First-principles data

- hexagonal C2 Sb1 Sc4 Zn1 in P-6m2: r²SCAN interband ε_2 at 0.5 eV 28, interband ε_2 at 0.75 eV 48, interband ε_2 at 1 eV 31, interband ε_2 at 1.25 eV 19, interband ε_2 at 1.5 eV 13, interband ε_2 at 2 eV 12
- AlCrW2O8 in P2/c: r2SCAN+U shifted to the HSE06 gap theoretical offset of the absorption onset above the band gap 0.05 eV, threshold energy for direct absorption of 10 per micrometer 3.17 eV, absorption coefficient at 589 nm from direct transitions 4.9 per μm, ideal solar cell efficiency for a 0.5 μm thick absorber with direct absorption only 30.8 %
- TiMnRhSi in F-43m: r2SCAN+SOC depth of the split-off band below the valence-band maximum 0.008 eV, spin-splitting energy ΔE (VB) 0.00 meV, CB spin splitting 0.00 meV
- orthorhombic Ir2 Mo1 Ti3 in Cmmm, +1% biaxial strain parallel to (001): r²SCAN lowest optical phonon frequency at Γ (imaginary shown as negative) 109.7 cm⁻¹
- Sr3Si2P4 in C2/c: r2SCAN+rVV10 shifted to the HSE06 gap index of refraction at 589 nm approximately perpendicular to the bc-plane 3.22, refractive index at 589 nm at 5° to the c axis 3.22, RI at 589 nm (along b) 3.57
- monoclinic zinc bisulfate (Zn(HSO4)2) in P21/c, hole carriers: r2SCAN+SOC thermopower at 600 K for a doping level of 1e+18 cm⁻³ 749 uV/K, thermopower at 600 K for a doping level of 1e+19 cm⁻³ 550 uV/K, thermopower at 600 K for a doping level of 1e+20 cm⁻³ 354 uV/K, thermopower at 600 K for a doping level of 1e+21 cm⁻³ 172 uV/K
- CsBe2PuF8 in C2: r2SCAN+U theoretical electronic band gap 1.88 eV
- Mg2CoRhSb2 in Ibam: r²SCAN NN Co–Sb separation 2.59 Å, NN Mg–Rh separation 2.72 Å
- orthorhombic Ca2 Hf1 S5 Zn1 in Cmc21: r²SCAN spontaneous electric polarisation (P_s) 36.3 μC/cm2, switching energy barrier ΔE (upper limit) 62.6 meV/atom, potential-well depth of the polar phase (upper limit) 62.6 meV/atom, upper bound on the ideal switching field 37.3 MV/cm, total-energy difference E(nonpolar reference) − E(polar) 62.6 meV/atom
- rhombohedral K4 O6 Pu1 in R-3c: r²SCAN formation energy -2.00 eV/atom
- orthorhombic Fe3 Ni4 Pt1 in Pmma: r²SCAN Pt magnetic moment 0.37 μ_B
- orthorhombic nickel monosilicide in Pnma: BEEF-vdW average volume per atom 12.3 Å^3/atom [experiment: volume 12.15 Å³/atom (diffraction)]
- tetragonal Pt4 Sb4 Zr3 in I-42m, electron carriers: HSE06+SOC thermopower at 900 K for a doping level of 1e+18 cm⁻³ -683 uV/K, thermopower at 900 K for a doping level of 1e+19 cm⁻³ -489 uV/K, thermopower at 900 K for a doping level of 1e+20 cm⁻³ -301 uV/K, thermopower at 900 K for a doping level of 1e+21 cm⁻³ -145 uV/K
- Sc6Co5Rh in Cmmm: r²SCAN NN Sc–Co separation 2.71 Å, NN Sc–Rh separation 2.74 Å
- CuZn2Au3Si2Te8 in P2, (100) surface: r²SCAN (remark: may be polar) specific surface energy 0.25 J/m2
- orthorhombic Al1 Cs1 Hg2 S4 in I222: r2SCAN+rVV10 shifted to the HSE06 gap real part of the refractive index for E ∥ a at 589 nm 2.47, RI at 589 nm (along b) 2.29, index of refraction along c at a wavelength of 589 nm 2.11